First-principles data

Crystal, Symmetry, Theory, Remark, Result, lab value
monoclinic TlPHSe3, C2/m, r²SCAN+rVV10, -, theoretical direct band gap 1.28 eV; theoretical SOC-corrected band gap 1.19 eV, -
orthorhombic YBaON, Pca21, HSE06 hybrid DFT, -, theoretical direct band gap 2.87 eV; theoretical SOC-corrected band gap 2.79 eV, -
Sr3Ir2H12, P-3m1, HSE06 hybrid DFT, -, theoretical direct band gap 4.88 eV; theoretical SOC-corrected band gap 4.54 eV; theoretical Eg^dir (with SOC) 4.59 eV, -
rock-salt SrTe, Fm-3m, HSE06 hybrid DFT, -, theoretical direct band gap 3.26 eV, smallest direct gap 3.6 eV (optical spectroscopy)
CsTmSiS4, P212121, HSE06 hybrid DFT, 4f levels left out, theoretical direct band gap 4.03 eV, -
trigonal ZnO (zinc oxide), P3m1, HSE06 hybrid DFT, -, theoretical direct band gap 2.42 eV; mass per unit volume 5.74 g/cc; decomposition energy (negative if stable) 34 meV/atom, "ZnO (P63mc): band gap 3.4 eV (298 K), density 5.61 g/cm³ (theoretical density)"
YCrO4, I41/a, r²SCAN+U, -, theoretical direct band gap 0.85 eV, -
tetragonal Ba8P5H, I-4, HSE06 hybrid DFT, -, theoretical direct band gap 1.94 eV; theoretical SOC-corrected band gap 1.89 eV, -
tetragonal Ag2SrF8, I422, HSE06 hybrid DFT, -, theoretical direct band gap 3.77 eV; theoretical SOC-corrected band gap 3.59 eV, -
orthorhombic MoZnTlF6, Imma, HSE06 hybrid DFT, -, theoretical direct band gap 3.27 eV, -
hexagonal ScTlS2, P63/mmc, HSE06 hybrid DFT, -, theoretical direct band gap 2.68 eV; theoretical SOC-corrected band gap 1.27 eV; theoretical Eg^dir (with SOC) 2.66 eV, band gap 1.51 eV (optical)
monoclinic CsKS2H2, Pm, r²SCAN+rVV10, -, theoretical direct band gap 3.53 eV, -
orthorhombic GaInBa2Se5, Cmc21, HSE06 hybrid DFT, -, theoretical direct band gap 1.98 eV; theoretical SOC-corrected band gap 1.88 eV, -
triclinic C6H13N15O5, P-1, HSE06 hybrid DFT, -, theoretical direct band gap 3.94 eV; theoretical SOC-corrected band gap 3.91 eV, -
hexagonal MgCsH3, P63/mmc, HSE06 hybrid DFT, -, theoretical direct band gap 4.33 eV, -
monoclinic HfY2Rb2S6, C2/m, HSE06 hybrid DFT, -, theoretical direct band gap 3.35 eV; theoretical SOC-corrected band gap 2.95 eV; theoretical Eg^dir (with SOC) 3.35 eV, -
monoclinic GaIn2LiI4, P2/m, r²SCAN+rVV10, -, theoretical direct band gap 1.16 eV; theoretical SOC-corrected band gap 1.02 eV, -
CaZnF4, P21/c, HSE06 hybrid DFT, -, theoretical direct band gap 7.43 eV; theoretical SOC-corrected band gap 7.36 eV, -
C10H20Cl2CuN4O10, P-1, HSE06 hybrid DFT, -, theoretical direct band gap 3.68 eV, -
monoclinic Ir2SnSe5, P2/m, HSE06 hybrid DFT, -, theoretical direct band gap 1.41 eV; theoretical SOC-corrected band gap 1.14 eV; theoretical Eg^dir (with SOC) 1.42 eV, -
monoclinic HfAu2MgS4, C2/c, HSEsol, -, theoretical direct band gap 2.44 eV; theoretical SOC-corrected band gap 1.82 eV; mass per unit volume 6.86 g/cc; decomposition energy (negative if stable) 59 meV/atom, -
tetragonal AgLaCa2F8, I4/mmm, HSE06 hybrid DFT, -, theoretical direct band gap 5.70 eV, -
tetragonal SrO2 (strontium peroxide), I4/mmm, HSE06 hybrid DFT, -, theoretical direct band gap 4.68 eV, -
Cs5NpS6, C2/m, HSE06 hybrid DFT, -, theoretical direct band gap 1.87 eV; theoretical SOC-corrected band gap 1.49 eV; theoretical Eg^dir (with SOC) 1.54 eV, -